With rev-vdW-DF2, we obtain for a sheet of Ti2Te2P (two layers, turned 180°, Te over Te) a density of electronic states g(E) within roughly 0.2 eV on either side of the Fermi level of 0.481 states/eV per atom.

Calculations on ThTi2N4 (Pbcm) with r2SCAN yield a formation enthalpy of -1.69 eV atom⁻¹.

With r2SCAN, we obtain for Sc3InAlN5 (R3m) a directional harmonic mean hole mass ⟨1/mh*⟩⁻¹ of 0.535 m0.

With LDA, we obtain for orthorhombic Ti4CN3 (Cmmm, no. 65) (remark: doubtful: it includes the strain energy of another functional's geometry) a formation enthalpy of -1.86 eV atom⁻¹.

With rVV10, we obtain for tetragonal ZrIn (P4/nmm, no. 129) a formation enthalpy of -0.07 eV atom⁻¹.

Calculations on Fe substituting for Ni (next to 6 Co and 6 Ni) in IrCo2Ni (P3m1) (12.5% Fe) with PBEsol yield a unit-cell parameter a of 2.586 Å, a unit-cell edge length c of 16.12 Å, an average distance from the impurity site to the 12 nearest atoms of 2.517 Å and an atomic volume change ΔΩ/Ω0 of 0.165 %.

Calculations on cubic Mo3TiN4 (Pm-3m, no. 221) with PBE (remark: doubtful) yield a density of electronic states g(E) within roughly 0.2 eV on either side of the Fermi level of 0.725 states/eV per atom.

With r2SCAN, we obtain for triclinic (AsClF2)(AsCl2F) (P1, no. 1) a volumetric mass density of 2.49 g/cm3, an energy relative to competing phases of 34 meV/atom and a cohesion energy of 3.06 eV atom⁻¹.

With r2SCAN, we obtain for orthorhombic Cr3ReO7F (Amm2, no. 38) a calculated band gap Eg of 0.12 eV.

Calculations on scheelite hafnium germanate with r2SCAN+rVV10 yield a volumetric mass density of 8.50 g/cm3, an energy relative to competing phases of -20 meV/atom and a cohesion energy of 6.59 eV atom⁻¹.

With HSEsol, we obtain for monoclinic KAuCl3 (C2/m, no. 12) a formation enthalpy of -1.08 eV atom⁻¹.

Calculations on AuCu3-type ScIn3 (Pm-3m, no. 221) with PET-OMAD-S (machine-learned potential) yield a compression modulus of 63 GPa.

In experiments on Cs2GeCl6 (Fm-3m), the volume is 29.56 Å³/atom (diffraction). With PET-OMAD-S (machine-learned potential), we obtain for cubic caesium hexachlorogermanate (Fm-3m, no. 225) a V/N of 29.6 Å³/atom.

Calculations on cubic perovskite thallium manganese trichloride (Pm-3m, no. 221) with r2SCAN+rVV10 yield a total magnetic moment per atom of 0.00 Bohr magnetons per atom.

With a learned potential, quasi-harmonic to first order, on a structure that the potential relaxed and DFT didn't, we obtain for BaRh4Bi12 (Im-3) an average linear thermal expansion coefficient at 300 K (machine-learning potential) of 10.3 ppm/°C, a mean αL (ML potential, 300–1000 K) of 10.5 ppm/°C, a Grüneisen γ (300 K, ML potential) of 1.56, a thermal pressure coefficient at 300 K from a machine-learning potential of 2.34 MPa/K, a lattice thermal expansion coefficient (1/a)(da/dT) at 300 K with an ML potential of 10.3 ppm/°C and a linear thermal expansion coefficient along the b axis at 300 K from a machine-learned potential of 10.3 ppm/°C.

Calculations on tetragonal Ba12Ni2Pb3 (I4/mmm, no. 139) with the learned potential PET-OMATPES, at its own relaxed structure and not DFT's yield a mean atomic volume of the MLFF-optimized structure of 42.38 Å³/atom, an E_f (MLIP energies, MLIP-relaxed geometries) of -0.356 eV atom⁻¹ and a ML-potential decomposition energy (negative if stable, all structures relaxed with the same potential) of 98 meV/atom.

With PBEsol, we obtain for monoclinic TaSi5C2Ge4 (Pm, no. 6) a volumetric mass density of 5.489 g/cm3, a nearest-neighbor distance averaged over all atoms of 2.126 Å, a unit-cell parameter a of 6.931 Å, a b of 3.024 Å, a unit-cell edge length c of 9.270 Å and an interaxial angle β in the conventional cell of 98.05 °.

Calculations on tetragonal NaCdPb (P4/nmm, no. 129) with isotropic Eliashberg theory in PBEsol yield a Tc (isotropic Migdal–Eliashberg) of 0.1 K.

With r2SCAN+rVV10, we obtain for tetragonal AgInGeSe4 (I-4, no. 82) a volumetric mass density of 5.56 g/cm3 and a cohesion energy of 3.37 eV atom⁻¹.

Calculations on cubic Ra2CaCl6 (Fm-3m, no. 225) with r2SCAN+rVV10 yield a total magnetic moment per atom of 0.00 Bohr magnetons per atom.

Calculations on monoclinic SnGe2O6 (C2/c, no. 15) with PBEsol yield a calculated minimum direct energy gap of 2.341 eV.

In the lab, PbO2 (P42/mnm) shows a cohesive energy of 970.7 kJ/mol, or 3.354 eV per atom (298.15 K, atomisation enthalpy at 298 K). In the lab, PbO2 (plattnerite, P42/mnm) shows a density of 9.64 g/cm³. Calculations on PbO2 (Fm-3m) with PBE yield a volumetric mass density of 10.05 g/cm3, an energy relative to competing phases of 110 meV/atom, a cohesion energy of 3.75 eV atom⁻¹ and a N(EF) of 0.20 per eV per atom.

With r2SCAN, we obtain for tetragonal Pd5Cu10Sn3 (P4mm, no. 99) a total magnetic moment per atom of 0.00 Bohr magnetons per atom.

With r2SCAN+U, we obtain for monoclinic BaMn2O(PO4)2 (C2, no. 5) (remark: the magnetic order is undecided) a max. atomic moment of 3.26 μB, a Js of 0.50 T and an energy change from FM to the most stable non-FM ordering of 0.0 meV per magnetic atom.